| compound | space group | system | method | result | lab value |
|---|---|---|---|---|---|
| Ta₂IrGa₃ | #194 | - | r2SCAN | ħω_p (intraband, unscreened) 3.24 eV; smallest principal Drude plasma energy ħω_p 2.96 eV; energy of the lowest-lying plasmon 20.04 eV; solar absorptivity of the opaque material 46 %; luminous transmittance T_lum for a 10 nm thin film 26 %; width of the photon-energy range with hyperbolic dispersion 0.00 eV | - |
| orthorhombic MgGeN2 | Pna21 | - | r2SCAN | elastic constant C44 99.3 GPa; elastic constant C55 77.6 GPa; elastic constant C66 106 GPa | - |
| Ti₃SnB | #194 | 119Sn Mössbauer effect | r2SCAN | chemical isomer shift of tin relative to SnO₂ or CaSnO₃ 1.52 mm/s; electric quadrupole splitting at the tin nucleus 0.24 mm/s; tin electric field gradient (Vzz) -2.88 ×10²¹ V/m²; quadrupole asymmetry parameter for tin 0.00 | - |
| Sc₃Zr₂Ag₃ | #71 | - | r2SCAN | width of the photon-energy range with hyperbolic dispersion 0.00 eV; interband ε2 averaged over 800–2500 nm 37 | - |
| wolframite-type ScTaO₄ | - | - | HSE06 | calculated minimum direct energy gap 5.83 eV | - |
| orthorhombic GdFeO₃ | - | - | HSE06 | calculated minimum direct energy gap 3.65 eV | band gap = 2.18 eV (powder, UV-vis diffuse reflectance) |
| Fe2CoPt | I4/mmm | - | r2SCAN | formation enthalpy -0.18 eV per atom | - |
| Mg₄CdZnO₆ | #164 | - | r2SCAN | atomic volume 10.0 A^3/atom | - |
| Ba3Sr2CaTe6 | C2/m | - | HSE06 + spin-orbit coupling | intrinsic σ/τ at 900 K 3.3e-05 ×10¹⁸ per Ω m s | - |
| Y₄Ga₂O₉ | #14 | - | r2SCAN | vibrational Helmholtz free energy at 50 K 63 meV atom⁻¹; vibrational Helmholtz free energy at 100 K 61 meV atom⁻¹; vibrational Helmholtz free energy at 200 K 52 meV atom⁻¹; vibrational Helmholtz free energy at 298 K 35 meV atom⁻¹; vibrational Helmholtz free energy at 600 K -55 meV atom⁻¹; vibrational Helmholtz free energy at 1000 K -229 meV atom⁻¹ | - |
| ZrGeTe₃Se | #36 | - | r2SCAN+rVV10 | energy above the ground-state hull 39 meV atom⁻¹; E_coh 4.04 eV per atom; D_calc 6.15 g/cm³; E_form (SOC) -0.660 eV per atom | - |
| cubic Na₃AlH₆ | - | - | r2SCAN | energy above the ground-state hull 34 meV atom⁻¹; E_coh 2.31 eV per atom; D_calc 1.49 g/cm³ | Na3AlH6 (P21/c): density = 1.45 g/cm³ |
| AlN | - | (Ge_Al + Zn_Al) complex | HSE06 | μ_spin(q = +1) 1 μ_B; μ_spin(q = 0) 0 μ_B; μ_spin(q = -2) 0 μ_B | - |
| ZrSeS | P3m1 | - | r2SCAN+rVV10 | effective mass of electrons in the (001) plane 0.51 m_0; effective electron mass in the c direction 1.9 m_0 | - |
| Hf2ZnGaGe2 | Immm | - | r2SCAN | D_calc 10.12 g/cm³; signed distance to the hull of all other phases (positive above) 106 meV atom⁻¹; E_coh 4.53 eV per atom; total density of states (TDOS) at EF 0.26 per eV per atom | - |
| Lu₇YO₁₂ | #24 | - | r2SCAN | average on-site harmonic force constant for lutetium 258 N/m; average on-site harmonic force constant for yttrium 268 N/m; average on-site harmonic force constant for oxygen 180 N/m | - |
| LiSn3Se4 | I4/mmm | - | PBEsol | logarithmic average phonon frequency ω_log 10.4 meV; λL (clean limit) 78 nm; ξ0 (clean limit) 66 nm; relative width of the superconducting gap distribution on the Fermi surface 24 %; λ × mean-squared phonon energy 124 meV² | - |
| KSbS2 | C2/c | - | PBEsol | lowest optical-branch frequency at the BZ center (negative for an imaginary mode) 53.87 1/cm; average lattice thermal conductivity at 300 K 1.250 W/m-K; Tr(κL)/3 at 300 K with zero isotopic mass variance 1.254 W/m-K | thermal conductivity = 1.58 W/(m K) (300 K) |
| BeAl₂SiP₄ | #82 | - | GW (G₀W₀@r2SCAN) | calculated energy band gap 2.29 eV | - |
| TiAlO₃ | #148 | - | PET-OMat-S (machine-learned potential) | lowest optical-branch frequency at the BZ center (negative for an imaginary mode) 181.4 1/cm | - |
| CdC₂H₃PO₃·H₂O | #31 | negative charge carriers (e⁻) | HSE06 + spin-orbit coupling | maximum S²σ/τ at 300 K 8.3 ×10¹⁰ W/(m K² s); maximum S²σ/τ at 600 K 23 ×10¹⁰ W/(m K² s); maximum S²σ/τ at 900 K 38 ×10¹⁰ W/(m K² s) | - |
| AgBS2 | C2/m | - | HSE06 | lowest optical-branch frequency at the BZ center (negative for an imaginary mode) 67.59 1/cm | - |
| SrBiO₂Br | #63 | point defect Pb_Bi | DD-RSH-CAM | E(+/0) - E_VBM 1.28 eV; E_CBM - E(+/0) 3.99 eV; E(0/−) - E_VBM 1.71 eV; E_CBM - E(0/−) 3.56 eV | - |
| Hf₆CoGe₂ | #189 | - | r2SCAN | bulk modulus B 139 GPa | - |
| SrPb₂O₂Cl₂ | #12 | freestanding sheet, N = 3 layers | r2SCAN+rVV10 | cleavage energy Ecl 0.33 J m-2 | - |
| NiPd₃S | #167 | double counting: fixed, bands: pbesol, kelvin: 600 | PBEsol+DMFT at 600 K with a fixed double counting | magnetic-ion share of the DMFT DOS at the gap edge where that share is smaller (0 if gapless or if a wide band sets the gap) 0.00 % | - |
| UO3 | P212121 | +3.6% shear strain between [100] and [010] | SOGGA11-X | calculated energy band gap 6.15 eV | unstrained UO3 (phase not stated): band gap = 2.3 eV |
| K2VOF5 | Cm | - | r2SCAN shifted to the HSE06 gap | direct absorption onset at α = 1 μm⁻¹ 4.98 eV; calculated absorption onset energy minus bandgap 0.02 eV; α_direct at λ = 589 nm 0.00 per μm; ideal solar cell efficiency for a 0.5 μm thick absorber with direct absorption only 0.0 % | - |
| Zr5MoRh4 | P4/mmm | - | r2SCAN | g(EF) 0.68 per eV per atom | - |
| orthorhombic Sb2Se3 | Pnma | -2% biaxial strain in the (100) plane | r2SCAN+D3(BJ) | lowest optical-branch frequency at the BZ center (negative for an imaginary mode) 17.44 1/cm | - |
| KYbO2 | P63/mmc | - | r2SCAN | minimum ytterbium–oxygen bond distance d_min 2.26 angstrom; minimum potassium–oxygen bond distance d_min 2.76 angstrom | - |
| C4H5CuN2S3 | P21/c | - | r2SCAN+rVV10 | Bader volume averaged over Cu sites 13.4 Å3; Bader volume averaged over C sites 8.8 Å3; Bader volume averaged over N sites 16.1 Å3; Bader volume averaged over H sites 5.4 Å3; Bader volume averaged over S sites 24.9 Å3 | - |